First-principles data

Calculations on K₃NbO(PO₄)₂ [No. 14] with r2SCAN yield an average volume per atom of 15 A^3/atom.
With PET-OMAD-S (machine-learned potential), we obtain for KNa₂GaH₆ [No. 225] an average volume per atom of 14 A^3/atom.
In experiments on Yb2CdS4 (Fd-3m), the volume is 24.24 Å³/atom (diffraction). Calculations on Yb2CdS4 [Fd-3m] with HSEsol yield an average volume per atom of 24 A^3/atom.
Calculations on stillwellite-type PrGeBO₅ [No. 144] with r2SCAN yield an average volume per atom of 12 A^3/atom.
With N12, we obtain for NbNi₂ [No. 12] an average volume per atom of 13 A^3/atom.
With PET-OMAD-S (machine-learned potential), we obtain for Ga₆Al₂P₅Sb₃ [No. 160] ((112̄0) in-plane biaxial strain of +0.8%) an average volume per atom of 23 A^3/atom.
With r2SCAN+rVV10, we obtain for CsInGa2I8 [R-3] an average volume per atom of 43 A^3/atom.
Calculations on V₆GeAs [No. 200] with r2SCAN yield an average volume per atom of 13 A^3/atom.
With r2SCAN, we obtain for La₃CoAg₂ [No. 65] an average volume per atom of 27 A^3/atom.
With r2SCAN, we obtain for ZrNbCu2Sn4 [Cm] (at 8 GPa) an average volume per atom of 18 A^3/atom.
Calculations on Ba₂In₃Bi₂ [No. 12] with r2SCAN+rVV10 yield an average volume per atom of 35 A^3/atom.
With r2SCAN, we obtain for Fe3Te4 [C2/c] an average volume per atom of 24 A^3/atom.
With HSE06, we obtain for Cr₂Pd₃Pt₅ [No. 6] (↑↓↑↓ spin stacking of (001) planes) an average volume per atom of 15 A^3/atom.
With PET-OMAD-S (machine-learned potential), we obtain for Mg₃STe₂ [No. 164] an average volume per atom of 23 A^3/atom.
With PET-MAD-S 1.6 (machine-learned potential), we obtain for KTlAu₂Te₂ [No. 12] an average volume per atom of 31 A^3/atom.
Calculations on FeZrF₇ [No. 12] with r2SCAN+U+rVV10 yield an average volume per atom of 13 A^3/atom.
With r2SCAN, we obtain for Au3SbO6 [Cmmm] an average volume per atom of 14 A^3/atom.
With r2SCAN, we obtain for NiScF₇ [No. 74] an average volume per atom of 13 A^3/atom.
Calculations on InGaSbP [No. 129] with r2SCAN+SOC yield an average volume per atom of 23 A^3/atom.
With r2SCAN+U, we obtain for FeAu₂CrO₄ [No. 166] an average volume per atom of 12 A^3/atom.
With r2SCAN, we obtain for ZrCo2Pd [P4/mmm] an average volume per atom of 14 A^3/atom.
In the lab, WSe2 (P63/mmc) at ambient pressure shows a volume of 20.15 Å³/atom (diffraction). With rev-vdW-DF2, we obtain for WSe₂ [No. 187] (P = 2 GPa) an average volume per atom of 20 A^3/atom.
With r2SCAN, we obtain for Sm₂SiO₄Se [No. 57] an average volume per atom of 15 A^3/atom.
With HSEsol, we obtain for TiMo2CN2 [Cm] an average volume per atom of 10 A^3/atom.
Calculations on Ti₂PdNiZn₂In₂ [No. 115] with HSE06 yield an average volume per atom of 16 A^3/atom.
Calculations on ZrNiAs [Pnma] with r2SCAN yield an average volume per atom of 15 A^3/atom.
Calculations on Hf₂AlN MAX phase [No. 194] with r2SCAN yield an average volume per atom of 16 A^3/atom.
With rVV10, we obtain for W₂O₂I₃Br₅ [No. 1] an average volume per atom of 28 A^3/atom.
Experiment gives ZnGeN2 (Pna21) a volume of 11.40 Å³/atom (diffraction). Calculations on ZnGeN₂ [No. 26] with r2SCAN yield an average volume per atom of 11 A^3/atom.
Experiment gives BaS (Fm-3m) a volume of 32.58 Å³/atom (diffraction). Calculations on B1 BaS with PBEsol yield an average volume per atom of 32 A^3/atom.
Calculations on Rb₄InU₃O₁₂ [No. 139] with r2SCAN+U yield an average volume per atom of 16 A^3/atom.
Experimentally, BiVO2(SeO3)2 (P21/c) has a volume of 13.71 Å³/atom (293 K, diffraction). With LDA, we obtain for BiVO₂(SeO₃)₂ [No. 14] an average volume per atom of 13 A^3/atom.